Calculated properties

r2SCAN meta-GGA predicts that Pd₃Pt₂In in P2₁/m has an average volume per atom of 16 Å^3/atom.
r2SCAN meta-GGA gives ScTiRh₆ in P4/mmm an average volume of scandium atoms by Bader partitioning of 9.2 Å3, an average volume of titanium atoms by Bader partitioning of 8.8 Å3 and an average volume of rhodium atoms by Bader partitioning of 16.2 Å3.
r²SCAN+rVV10 gives Mg₃BN₃ in P6₃/mmc (under biaxial strain of +1.5% in the (0001) plane) an energy relative to the unstrained structure of 3.669 meV per atom and an average in-plane stress (tensile positive) of 3.297 GPa.
DFT (PBEsol) predicts that HgP2 in Cm (remark: doubtful: it relaxed to a cell whose proportions differ from the given one's by over 8%) has a K_0 of 32 GPa.
HSE06 hybrid DFT gives BaNCOI in Pnma an average volume per atom of 24 Å^3/atom. As measured, it has a volume of 23.53 Å³/atom (298 K, diffraction).
HSE06 hybrid DFT predicts that Y on Ba's site in Ba2Ge in Pnma (site 4c at 0.15 0.25 0.58) (remark: further charges may be stable) has a (+1/0) defect level above the top of the valence band of 0.31 eV and a (+1/0) defect level below the bottom of the conduction band of 0.00 eV.
r2SCAN meta-GGA gives Pd₃Bi₂S₂ in C2/m an elastic shear modulus of 14.6 GPa, a Young's modulus E of 40.5 GPa, a Poisson ratio of 0.39, a density of 8.92 g/cm3, a bulk modulus of 60.0 GPa and a universal anisotropy of 0.92.
r2SCAN meta-GGA predicts that CrFeB in Ima2 has a stiffness matrix element C11 of 382 GPa, a stiffness matrix element C12 of 117 GPa, a stiffness matrix element C13 of 127 GPa, a stiffness matrix element C22 of 435 GPa, a stiffness matrix element C23 of 94.1 GPa and a stiffness matrix element C33 of 411 GPa.
r²SCAN+rVV10 with HSE06 band edges predicts that substitutional nitrogen on the arsenic site in Sr₃SnAs₄ in Pnma (4c position, (x, y, z) = (0.18, 0.25, 0.79), growth chemical potentials minimizing the defect's E_form) has a defect formation enthalpy with the Fermi energy at midgap of 1.57 eV.
r²SCAN+rVV10 predicts that AgNbBr6 in R-3 has an average volume of silver atoms by Bader partitioning of 19.4 Å3, an average volume of niobium atoms by Bader partitioning of 12.3 Å3 and an average volume of bromine atoms by Bader partitioning of 32.1 Å3.
HSE06 hybrid DFT gives an AlAs(110)/AlInP₂(112) [zincblende (110)] junction, fit 4 (remark: this method missed its lab check) an E_v(film) - E_v(substrate) of 0.10 eV and an E_c(film) - E_c(substrate) of -0.11 eV.
r²SCAN+U predicts that Ti₃VO₈ in C222 has an elastic shear modulus of 52 GPa.